DFT results

r2SCAN+rVV10 gives C24H16Cl4Cu2FeN8 in P-1 a nearest-neighbour C–H distance of 1.08 Å, a nearest-neighbour C–N distance of 1.17 Å, a nearest-neighbour C–C distance of 1.38 Å, a nearest-neighbour C–Cl distance of 1.73 Å, a nearest-neighbour Cu–C distance of 1.87 Å and a nearest-neighbour Fe–N distance of 1.89 Å.
r2SCAN gives CaMg3In2 in C2/m, no. 12 a mean Bader charge on calcium atoms of 1.34 e, a mean Bader charge on magnesium atoms of 1.20 e and a mean Bader charge on indium atoms of -2.47 e.
r2SCAN gives Sc5MgPt6 in Immm, no. 71 a spectral position of the reflectivity minimum of 410 nm and a reflectance R(λ_dip) of 21 %.
HSE06 gives chalcopyrite silver aluminum telluride a theoretical Eg of 2.09 eV. As measured, AgAlTe2 (I-42d) has a band gap of 2.35 eV.
r2SCAN gives IrPtAg in P4/nmm a ⟨V_Bader⟩(Ir) of 14.2 Å³, a ⟨V_Bader⟩(Pt) of 16.5 Å³ and a ⟨V_Bader⟩(Ag) of 15.6 Å³.
r2SCAN predicts that SrNiGe2 in Cmcm, no. 63 has a worst-axis ρ0λ of 25.2 ×10⁻¹⁶ Ω m².
PBEsol gives a Sb dopant on a Fe site in K2FeGeTe4 in I-42m, no. 121 (1 out of 4) a net magnetic moment of the simulation cell (spin only) of 11 Bohr magnetons and a largest on-site spin moment of 3.221 Bohr magnetons.
r2SCAN gives WO3 (tungsten trioxide) in Im-3, no. 204 (remark: has imaginary modes; without LO-TO splitting) a top zone-centre optical mode of 1025 1/cm.